DFT results

Compound & Symmetry & System & Functional & Remark & Result & expt. \\
\hline
Cu3SnO5 & P212121 & - & r2SCAN+U & - & shear modulus 49 GPa; Young's modulus 132 GPa & - \\
I-42d ZnSiAs2(101) on P63cm GdInO3(11-20) & - & - & r2SCAN+rVV10 with HSE06 band edges & 4f levels left out & valence offset (film less substrate) 1.86 eV; conduction offset (film less substrate) 0.0172 eV & - \\
YSc$_2$Ga$_2$N$_5$ & R3m, #160 & - & DFT-r2SCAN & - & mean electron mass 0.35 m_e & - \\
Be$_2$Zn$_3$S$_2$Te$_3$ & R3m, #160 & - & PBE0+SOC & - & calculated smallest direct gap 1.925 eV & - \\
TiFeIr$_2$ & P4/mmm, #123 & - & DFT-r2SCAN & - & plasma frequency 4.11 eV; rms Fermi velocity 3.53 ×10⁵ m/s; resistivity times mean free path 12.3 ×10⁻¹⁶ Ω m²; lowest plasma frequency 3.58 eV; highest plasma frequency 5.01 eV; resistivity times mean free path along best axis 9.52 ×10⁻¹⁶ Ω m² & - \\
Y$_2$O$_2$(O$_2$) & C2/m, #12 & temperature: 300 & self-consistent phonons (a learned potential corrected by r2SCAN+rVV10, on DFT's structure as the potential relaxed it when warm) & - & lowest static frequency in the superlattice at 300 K by SCPH in a potential corrected to r2SCAN 76 cm⁻¹; static frequency of the softest mode that doubles the cell at 300 K by SCPH in a potential corrected to r2SCAN 81 cm⁻¹; static frequency of the lowest optical mode at Γ at 300 K by SCPH in a potential corrected to r2SCAN 133 cm⁻¹; anharmonicity σ, with zero-point motion, at 300 K by SCPH in a potential corrected to r2SCAN 0.22; volume at 300 K by SCPH in a potential corrected to r2SCAN 12.86 Å³ per atom; vibrational free energy at 300 K by SCPH in a potential corrected to r2SCAN 39.6 meV per atom & Y2O2(O2) (P21/c): volume = 17.16 Å³/atom (diffraction) \\
SrV$_4$O$_8$ & C2/m, #12 & - & DFT-HSE06 & - & sizes of the largest moments within atomic spheres (V) 1.47 μB & - \\
C$_{21}$H$_{14}$BrClN$_2$ & P$\bar{1}$, #2 & - & r2SCAN+rVV10 & - & mean electron mass 6.90 m_e & - \\
Sr$_2$YPtO$_6$ & Fm$\bar{3}$m, #225 & - & DFT-HSE06 & - & calculated band gap 0.00 eV & - \\
Fe$_4$RhPd$_4$ & I4/mmm, #139 & - & DFT-r2SCAN & - & resistivity times mean free path along worst axis 13.3 ×10⁻¹⁶ Ω m²; spin polarisation of current 76 % & - \\
La$_2$NiIr & Cm, #8 & - & DFT-HSE06 & - & volume 28.0 Å³/atom & - \\
Ca$_3$FeAlZr$_2$SiO$_{12}$ & I$\bar{4}$2d, #122 & - & r2SCAN+U & - & gap slope with pressure 6.1 meV/GPa; calculated gap slope with log volume -0.81 eV; calculated least direct gap slope with log volume -0.80 eV; log moment slope with log volume 0.02; hydrostatic bulk modulus 133 GPa & - \\
Sr$_4$BiNTe & I4mm, #107 & - & r2SCAN+rVV10 & - & electrons per atom (filled shells, Bi 6s) 1.8; band centre from the valence band top (filled shells, Bi 6s) -9.77 eV; electrons per atom (filled shells, Bi 6p) 4.9; band centre from the valence band top (filled shells, Bi 6p) -1.19 eV; electrons per atom (filled shells, N 2p) 4.9; band centre from the valence band top (filled shells, N 2p) -1.04 eV & - \\
Ti$_2$Ta$_8$O & C2/m, #12 & - & DFT-r2SCAN & - & energy of formation -0.50 eV/atom & - \\
NiSbO$_2$ & C222$_1$, #20 & +3% strain applied along the [100] axis & DFT-r2SCAN & - & longest distance from O to its first shell of neighbours 2.287 Å; mean transverse strain -0.993 % & - \\
HoCrO4 & I41/a & - & r2SCAN+U & - & net moment without 4f moments 0.00 μB per formula unit & - \\
Ba$_2$MnIrO$_6$ & Fm$\bar{3}$m, #225 & - & r2SCAN+U & - & elastic constant (C11) 200 GPa; elastic constant (C12) 97.5 GPa; elastic constant (C44) 78.1 GPa & - \\
Ag8Zn2In & C2/m & - & DFT-r2SCAN & - & volume 17.1 Å³/atom & - \\
ZrVRh$_6$ & P4/mmm, #123 & - & DFT-r2SCAN & - & field gradient Vzz (Zr) 0.35 ×10²¹ V/m²; field gradient's asymmetry (Zr) 0.00; quadrupole coupling size (Zr) 1.50 MHz; highest NQR line (Zr) 0.449 MHz; field gradient Vzz (V) -0.31 ×10²¹ V/m²; field gradient's asymmetry (V) 0.00 & - \\
Na$_3$FeO$_3$ & P2$_1$/c, #14 & - & r2SCAN+U & - & energy of formation -1.70 eV/atom & - \\
Zr$_6$CoNi & Amm2, #38 & - & DFT-r2SCAN & - & bulk modulus 108 GPa & - \\
CdIn$_2$Br$_2$Cl$_2$ & C2/m, #12 & - & r2SCAN+rVV10 & - & hole density of states mass 4.2 m_e; effective density of valence states at 300 K 2.2e+20 per cm³; distance to the next valence band 0.32 eV & - \\
Fe4Co2SiGe & P-4m2 & +6.75% shear strain between [001] and [100] & DFT-r2SCAN & - & net moment 1.39 μB/atom & - \\
TiVCo$_2$ & P4/mmm, #123 & - & DFT-r2SCAN & - & states at the Fermi level 0.76 per eV per atom & - \\